r2SCAN+rVV10 shifted to the HSE06 gap predicts that Bi₂SeS₂ [No. 166] has a refractive index at long wavelengths of 3.70, an electronic permittivity of 13.7, a refractive index at 589 nm of 4.84, a birefringence at long wavelengths of 0.213, a birefringence at 589 nm of 0.350 and an onset of direct absorption at 1 per μm of 1.84 eV. r2SCAN predicts that Co6ZnAl5 [Cmmm] has a states at the Fermi level of 0.20 per eV per atom. r2SCAN+rVV10 predicts that CsSbP₂S₇ [No. 5] has an energy above hull of 4 meV/atom, a cohesive energy of 3.48 eV/atom, a density of 3.07 g/cm³ and a formation energy with spin-orbit coupling of -0.553 eV/atom. r2SCAN predicts that Mg2Co3CrS8 [R-3m] has a mean electron mass of 0.83 m_e. HSE06 + spin-orbit coupling gives conduction-band electrons in CdC₆O₄Cl₂·3H₂O [No. 15] a highest power factor over relaxation time (300 K) of 5.6 ×10¹⁰ W/(m K² s) and a highest power factor over relaxation time (900 K) of 4.3 ×10¹⁰ W/(m K² s). r2SCAN predicts that AgPd₂S₃ [No. 164] has a hole mass (in the ab plane) of 0.70 m_e and a hole mass (along c) of 0.99 m_e. r2SCAN predicts that Sc₆FeAg₂ [No. 38] (remark: elastically unstable) has a density of 4.71 g/cm³. r2SCAN+rVV10 gives TlSrI₃ [No. 63] a distance to the next valence band of 0.00 eV. r2SCAN+rVV10 gives Rb3Tb2DyTe6 [C2/m] a mean Bader charge (Rb) of 0.78 e, a mean Bader charge (Tb) of 1.80 e, a mean Bader charge (Dy) of 1.80 e and a mean Bader charge (Te) of -1.29 e. r2SCAN+U gives VPO4 [Cc] a mean electron mass of 11.00 m_e. r2SCAN+rVV10 gives Ag2SnTe3 [Cmc21] (at 300 K) a lattice thermal conductivity of 0.62 W/(m K), an isotopically pure lattice thermal conductivity of 0.62 W/(m K), a lattice thermal conductivity in 100 nm grains of 0.48 W/(m K), a lattice thermal diffusivity of 0.50 mm²/s, an isochoric heat capacity of 1.23 MJ/(m³ K) and a heat capacity weighted anharmonic linewidth percent of frequency of 6.8. r2SCAN gives Co₂Cr₃O₁₂ [No. 60] a density of 4.17 g/cm³, an energy above competing phases of 9 meV/atom and a cohesive energy of 4.75 eV/atom. r2SCAN gives Ca4EuO(BO3)3 [Cm] a site moments (Eu) of 5.93 μB. r2SCAN+rVV10 gives amorphous 52.7Al₂O₃-26BaO-21.4HfO₂ (mol%) (remark: a learned potential made the glass) an electronic dielectric constant of 2.98 and a static dielectric constant of 10.3. r2SCAN predicts that La4O [Pm-3m] (-0.8% biaxial strain in the (110) plane) has a lowest optical phonon at the zone centre (negative if imaginary) of 68.90 cm⁻¹. r2SCAN predicts that CsBC₄N₄ [No. 88] has a hole mass (in the ab plane) of 12 m_e and a hole mass (along c) of 21 m_e. r2SCAN shifted to the HSE06 gap predicts that Sr₆Bi₂Al₁₂O₂₇ [No. 146] has a refractive index at 589 nm (across c) of 1.77 and a refractive index at 589 nm (along c) of 1.78. HSE06 predicts that orthorhombic LaGaO3 [Pnma] has a computed least direct gap of 5.57 eV and a computed band gap with spin-orbit coupling of 5.48 eV. In the lab, it shows a band gap of 4.4 eV. r2SCAN predicts that BaScF5 [Immm] has an elastic constant (C11) of 139 GPa, an elastic constant (C12) of 54.1 GPa, an elastic constant (C13) of 5.6 GPa, an elastic constant (C22) of 84.3 GPa, an elastic constant (C23) of 11.7 GPa and an elastic constant (C33) of 181 GPa. r2SCAN predicts that ThMn12-type ZrFe12 [I4/mmm] has a magnetisation of 2.10 T and a spin polarisation at Fermi level of -41 %. r2SCAN predicts that CuMg₂O₃ [No. 12] has a shear modulus of 98.7 GPa, a Young's modulus of 244 GPa, a Poisson ratio of 0.24, a density of 4.69 g/cm³, a hydrostatic bulk modulus of 140 GPa and a universal anisotropy index of 0.91. r2SCAN+rVV10 shifted to the HSE06 gap gives RbAlTe2 [I4/mcm] a refractive index at long wavelengths of 2.38, an electronic permittivity of 5.69, a refractive index at 589 nm of 2.55, a birefringence at long wavelengths of 0.195, a birefringence at 589 nm of 0.241 and an onset of direct absorption at 1 per μm of 3.36 eV. r2SCAN with HSE06 band edges predicts that the Fᵢ defect in SrZrF₆ [No. 67] has an emission width at 300 K (electron capture at charge 0) of 0.87 eV. r2SCAN predicts that Fe₃Rh₃Pt₂ [No. 166] has a density of 13.06 g/cm³, an energy above competing phases of 51 meV/atom, a cohesive energy of 5.41 eV/atom and a states at Fermi level of 0.74 per eV per atom. r2SCAN+rVV10 gives K₂TcI₂Br₄ [No. 12] a Neel temperature of 16 K, a mean field temperature of 27 K, a Curie Weiss temperature of -59 K, a magnon bandwidth of 7.4 meV and a fastest magnon speed of 6.0 km/s. r2SCAN predicts that CaNbGa₄S [No. 129] has a density of 5.66 g/cm³, an energy above competing phases of 185 meV/atom, a cohesive energy of 3.98 eV/atom and a states at Fermi level of 0.23 per eV per atom. r2SCAN+U+rVV10 gives TlCoBr₄ [No. 2] a band centre from the Fermi level (filled shells, Br 4p) of -2.38 eV. r2SCAN+rVV10 with HSE06 band edges predicts that the Vac_Bi defect in BiTeI [No. 11] has an emission width at 300 K (hole capture at charge -3) of 0.31 eV. the study of doping limits (r2SCAN, against HSE06's band edges) gives Tm₂O₂Se [No. 164] a n-type doping limit below the conduction-band bottom of -0.63 eV and a p-type doping limit above the valence-band top of -0.59 eV. r2SCAN gives MgZrCu₄ [No. 216] an electron-phonon coupling constant λ of 0.181 and an electrons' mean free path at 300 K of 10.88 nm. r2SCAN gives SnPtSe4 [Imma] a computed smallest direct gap of 0.676 eV. r2SCAN+rVV10 gives C₁₅H₁₉AgBrN₃O [No. 2] an electrons per atom (filled shells, Ag 4d) of 9.8, a band centre from the valence band top (filled shells, Ag 4d) of -2.58 eV, an electrons per atom (filled shells, C 2p) of 2.8, a band centre from the valence band top (filled shells, C 2p) of -5.58 eV, an electrons per atom (filled shells, O 2p) of 4.6 and a band centre from the valence band top (filled shells, O 2p) of -4.73 eV.